Calculated properties

strontium sodium fluoride SrNa6F8 in R-3, No. 148, cell parameters taken from SrAg6F8 by PBEsol (remark: doubtful: it relaxed to a cell whose proportions differ from the given one's by over 8%) → lowest q = 0 optical phonon frequency ν_opt (minus sign if imaginary) -82.31 cm⁻¹, orientationally averaged electronic relative permittivity εr,∞ 1.917, directionally averaged long-wavelength refractive index 1.384, optical anisotropy Δn (ne − no) 0.008
SrAl2(PO4)2F2 in P212121, No. 19 by r2SCAN → average volume of strontium atoms by Bader partitioning 17.9 Å^3, average volume of aluminum atoms by Bader partitioning 3.1 Å^3, average volume of phosphorus atoms by Bader partitioning 2.7 Å^3, average volume of oxygen atoms by Bader partitioning 14.7 Å^3, average volume of fluorine atoms by Bader partitioning 12.2 Å^3
lanthanum osmium oxide La5Os2O12 in C2/m, No. 12 by r2SCAN → avg. Bader charge (La) 2.15 e, avg. Bader charge (Os) 2.06 e, avg. Bader charge (O) -1.24 e
C8H5BrO3 in P21/c, No. 14 by r2SCAN+rVV10 → electric field gradient Vzz at Br 77.8 ×10²¹ V/m², Br-site field-gradient asymmetry parameter 0.09, magnitude of the Br quadrupole coupling constant 581 MHz, highest zero-field quadrupole resonance frequency of the Br nuclei 291 MHz
barium strontium tantalum oxide Ba3SrTa2O9 in P-3m1, No. 164 by r2SCAN → electric field gradient Vzz at Sr -7.93 ×10²¹ V/m², Sr-site field-gradient asymmetry parameter 0.00, magnitude of the Sr quadrupole coupling constant 58.5 MHz, highest zero-field quadrupole resonance frequency of the Sr nuclei 9.75 MHz, electric field gradient Vzz at Ta 7.82 ×10²¹ V/m², Ta-site field-gradient asymmetry parameter 0.00
CsSc4As2Te3 in P-6m2, No. 187 by r2SCAN+rVV10 → calculated energy band gap 0.00 eV
Sb6S3Se2Te4 in Cm, No. 8, free-standing 2D crystal, 1-layer-thick film by HSE06+D3 → cleavage energy 0.23 J/m^2
Y4SnGeN in Cmcm, No. 63 by r2SCAN → DOS at EF with SOC 0.70 per eV per atom
intermetallic AuMg5 in P-62m, No. 189 by PBEsol → single-crystal elastic constant C33 108.7 GPa, single-crystal elastic constant C44 34.05 GPa, Poisson's ratio (Voigt–Reuss–Hill average) 0.252, polycrystalline P-wave velocity 4.624 km s⁻¹, shear sound speed (polycrystalline) 2.664 km s⁻¹, Debye temperature derived from elastic moduli 325.9 K
SbP3 in R3, No. 146 by PBEsol → E_f 0.08 eV atom⁻¹
rhodium(III) sulfide (Rh2S3) in Pbcn, No. 60, T = 300 K by r2SCAN → median free path of the heat carriers 110 nm, median vg (heat carriers) 3.5 km s⁻¹, median lifetime of heat-carrying phonons 27 ps
lithium aluminum iridium oxide Li2AlIrO4 in P2/m, No. 10, (100) biaxial strain, ε = -2% by PBEsol (remark: without LO-TO splitting) → ω_max(Γ) 625 cm⁻¹
Sc2GeO5 in P-1, No. 2 by r2SCAN → magnetization M 0.00 μB per atom
silver tantalum oxide Ag2Ta2O7 in Fd-3m, No. 227 by r2SCAN (remark: the magnetic order is undecided) → largest site-resolved magnetic moment 0.75 Bohr magnetons, magnetization 0.16 T, abs(P(EF)) 57 %, energy change from FM to the most stable non-FM ordering 0.0 meV per magnetic atom
C4H4F3LiO6S in P21/c, No. 14 by r2SCAN+rVV10 → elastic tensor component C44 3.4 GPa, elastic tensor component C55 8.7 GPa, elastic tensor component C66 7.2 GPa, elastic tensor component C15 -2.6 GPa, elastic tensor component C25 -1.2 GPa, elastic tensor component C35 0.2 GPa
SrRh2B2 in Fddd by r2SCAN → electrical resistivity along the a axis at 300 K 26 μΩ·cm, b-axis resistivity at 300 K 34 μΩ·cm, electrical resistivity along the c axis at 300 K 73 μΩ·cm
lanthanum copper silicide LaCu4Si3 in P4/mmm, No. 123 by r2SCAN → hyperbolic bandwidth 0.00 eV, avg. Im ε_inter for λ from 800 to 2500 nm 22
lanthanum iron aluminum sulfide La3FeAlS7 in P63, No. 173, (10-10)-oriented surface, terminated by half a plane of Fe, with S beneath by r2SCAN → site-projected magnetic moment of the outermost Fe atoms 3.08 Bohr magnetons
hexagonal InGaO3, Cl at the O position, 4f position, fractional coordinates 1/3, 2/3, 0.09, growth conditions that best promote this defect by r2SCAN with HSE06 band edges (remark: further charges may be stable) → ΔEf(q = 0) with the Fermi energy at the VBM 2.40 eV
Ni6GeSi in P4/mmm, No. 123 by HSE06 → calculated energy band gap 0.00 eV
KBC4O8 in Cmcm by r2SCAN → mean atomic volume 13.2 Å^3/atom; vs measured: volume = 13.28 Å³/atom (295 K, diffraction)
aluminum nitride (AlN), Li at the Al position by HSE06 → transition level ε(+/0) measured from the VBM 0.48 eV, transition level ε(+/0) measured down from the CBM 5.12 eV, transition level ε(0/−) measured from the VBM 1.10 eV, transition level ε(0/−) measured down from the CBM 4.50 eV, transition level ε(−/2−) measured from the VBM 1.81 eV, transition level ε(−/2−) measured down from the CBM 3.79 eV
C12H12Br4N2O4 in C2/c, No. 15 by r2SCAN+rVV10 → conduction-band effective mass at 2° from the c axis 5.8 m_0, electron effective mass along [010] 7.6 m_0
rocksalt titanium carbide in Fm-3m, No. 225, element: Ti by r2SCAN, harmonic → r2SCAN rms vibrational amplitude of Ti per Cartesian direction at 298 K 0.049 angstrom